According to r2SCAN, BiGa2RuO8 in Cmmm has an energy above the convex hull of 61 meV/atom, a cohesion energy of 4.49 eV/atom, a mass density of 7.26 g/cm3 and a formation energy with SOC of -1.369 eV/atom.
According to r2SCAN, Ti6Ga2As in P-62m has a bare intraband plasma frequency ħω_p of 2.92 eV, a lowest of the three principal unscreened plasma energies of 1.69 eV, a lowest plasmon excitation energy of 17.87 eV, a plasmonic FOM (−Re ε/Im ε) at 633 nm of 0.05, a solar energy absorption of an opaque layer of 46 % and a visible light transmittance of a 10 nm film of 31 %.
According to HSE06 with spin–orbit coupling, mobile electrons in orthorhombic lanthanum polyphosphate in C222₁, orthorhombic has a Seebeck coefficient S at T = 600 K and doping concentration 1e+18 cm⁻³ of -503 μV/K, a Seebeck coefficient S at T = 600 K and doping concentration 1e+19 cm⁻³ of -306 μV/K, a Seebeck coefficient S at T = 600 K and doping concentration 1e+20 cm⁻³ of -129 μV/K and a Seebeck coefficient S at T = 600 K and doping concentration 1e+21 cm⁻³ of -28 μV/K.
According to r2SCAN, a monoclinic Zr₄N₅(001) slab in C2/m, monoclinic (20.4 Å film) has a density of states within about 0.2 eV of the Fermi energy of 0.193 states/eV per atom.
According to r2SCAN, trigonal Mg₃SeS₂ in P-3m1, trigonal has a mass density of 3.24 g/cm3, a formation energy with respect to competing phases of 16 meV/atom and a cohesion energy of 3.85 eV/atom.
At the r2SCAN level, SrLa2Ag6 in P6/mmm shows a width of the hyperbolic region of 0.00 eV and an average interband ε₂ between 800 and 2500 nm of 35.
At the r2SCAN+rVV10 with HSE06 band edges level, Fm-3m PbS(100) on F-43m AlP(110) shows a valence band offset of PbS with respect to AlP of 0.99 eV.
At the r2SCAN+rVV10 level, cubic ZnS(110) deposited on monoclinic ZrSe₃(001), lattice match 2 shows an interfacial work of separation of 0.226 J/m², a minimum distance across the interface d_min of 3.38 angstrom and an interfacial dipole energy of 0.118 eV.
At the r2SCAN level, cubic Ti₆Ir₇Al₁₆ in Fm-3m, cubic shows a bare intraband plasma frequency ħω_p of 2.49 eV, a solar energy absorption of an opaque layer of 45 %, a visible light transmittance of a 10 nm film of 20 % and an average interband ε₂ between 800 and 2500 nm of 29.
According to r2SCAN, tetragonal Bi₂Cu₂O₂SeS in P4mm, tetragonal has a valence-band separation Ev1 − Ev2 of 0.00 eV.
At the r2SCAN level, tetragonal La₄Cu₄O₄SeS₃ in P4mm, tetragonal (remark: signs depend on the cell's orientation) shows a piezoelectric strain tensor component d15 of 4.1 pC/N, a piezoelectric strain tensor component d31 of 0.3 pC/N and a piezoelectric strain tensor component d33 of 0.3 pC/N.
At the r2SCAN level, L12 FeNi3 in Pm-3m shows a volume per atom of 11 Å³/atom. As measured, it has a volume of 11.14 Å³/atom (diffraction).
According to r2SCAN, tetragonal Ti₄Mn in I4/m, tetragonal has a formation enthalpy of 0.0 eV/atom.
According to GFN1-xTB (tight binding), rhombohedral Pb₃SnSe₄ in R-3m, rhombohedral has a volume per atom of 25 Å³/atom.
At the r2SCAN level, hexagonal Mg₆Cd₂Ga in P-62m, hexagonal shows a volume per atom of 21 Å³/atom.
According to r2SCAN with HSE06 band edges, the Se_As defect in monoclinic RhSbAs in P2₁/c, monoclinic (remark: further charges may be stable) has a trap level Et − Ev (+/0) of 0.58 eV and a trap depth Ec − Et (+/0) of 0.01 eV.
According to PBEsol, trigonal GaAl₅P₆ in P3m1, trigonal has a lowest ω_opt(Γ) (< 0 if imaginary) of 56.39 cm-1, an isotropic average of the lattice thermal conductivity tensor at 300 K of 45.99 W m⁻¹ K⁻¹, an in-plane (⊥ c) lattice thermal conductivity at 300 K of 54.40 W m⁻¹ K⁻¹ and a lattice thermal conductivity (κxx + κyy + κzz)/3 at 300 K with one isotope per element of 46.56 W m⁻¹ K⁻¹.
At the r2SCAN+rVV10 level, hexagonal SrSb in P-62m, hexagonal (at 300 K) shows a cubic anharmonic force as a percentage of the harmonic force at classical thermal displacements of 23, a four-phonon percentage of the total scattering rate of heat-carrying phonons of 6 and a percentage of κ_lat carried by phonon coherences of 6.
At the r2SCAN level, a cubic MnV₄Se₈(110) slab in F-43m, cubic (outermost layer Se (out of VSe), subsurface half a plane of Se, V (out of VSe) and MnV₂Se₄) shows a surface relaxation Δz of the outer Se atoms (relative to the slab center, outward positive) of 0.15 angstrom.
According to vdW-DF3-opt2, orthorhombic BiMn₂O₅ in Pbam, orthorhombic has an isotropic shear modulus of 73.0 GPa, an isotropic Young's modulus of 189 GPa, a Poisson coefficient ν in the isotropic approximation of 0.293, a C11 of 177 GPa, a C12 of 108 GPa and a C13 of 98.8 GPa.
According to r2SCAN+rVV10, trigonal magnesium fluorosulfate in P-3, trigonal has an energy above the convex hull of 0.0 meV/atom, a cohesion energy of 4.45 eV/atom and a mass density of 2.58 g/cm3.
At the r2SCAN with HSE06 band edges level, interstitial Hf in Hf3GeO8 in P-43m shows a trap level Et − Ev (2-/3-) of 5.78 eV and a trap depth Ec − Et (2-/3-) of 0.33 eV.
According to r2SCAN+rVV10, fcc Pt(100) deposited on monoclinic HfO₂(10-1) has a minimum distance across the interface d_min of 1.97 angstrom and an interfacial dipole energy of 0.86 eV.
At the r2SCAN level, cubic OsGa in Pm-3m, cubic shows a total magnetic moment per atom of 0.0 μ_B/atom.